Calculated properties

| Compound | Symmetry | System | measured | Method | Remark | Result |
|---|---|---|---|---|---|---|
| Ac2BiH3 | C2/m | - | - | r2SCAN meta-GGA | - | nearest neighbours (H–H) 2.35 Å; nearest neighbours (Ac–H) 2.43 Å; nearest neighbours (Ac–Bi) 3.43 Å |
| Ta4Fe5Ge | P4/mmm | at the lattice parameters of V4Fe5Ge | - | r2SCAN meta-GGA | - | magnetic moment 0.4 μB/atom |
| SrAg5Ga2 | Immm | - | - | r2SCAN meta-GGA | - | plasma frequency 5.39 eV; rms Fermi velocity 7.58 ×10⁵ m/s; resistivity times mean free path 13.8 ×10⁻¹⁶ Ω m²; lowest plasma frequency 4.44 eV; highest plasma frequency 5.86 eV; resistivity times mean free path along best axis 11.7 ×10⁻¹⁶ Ω m² |
| YMnInTe3 | Cmcm | - | - | r2SCAN+rVV10 | - | distance to the next valence band of its spin 0.31 eV |
| C12H15Cl2NO2S | Cc | - | - | r2SCAN+rVV10 | - | quadrupole coupling size (S) 3.78 MHz; highest NQR line (S) 2.01 MHz |
| Sr2NiPaO6 | C2/m | - | - | r2SCAN+U | - | magnetic moment 0.1 μB/atom |
| melt-quenched amorphous germanium-tellurium-selenium (5 at.% Ge, 64 at.% Te and 31 at.% Se) | - | - | - | r2SCAN+rVV10 | a learned potential made the glass; this method failed its lab check; its conductivities tend to be low | Allen-Feldman thermal conductivity (600 K) 0.139 W/(m K) |
| fluorite CdF2 | Fm-3m | - | highest zone-centre phonon 315 cm⁻¹ (300 K, Raman scattering) | PET-OMat, harmonic, on a structure that the potential relaxed and DFT didn't | without LO-TO splitting | highest zone-center phonon 285 cm-1 |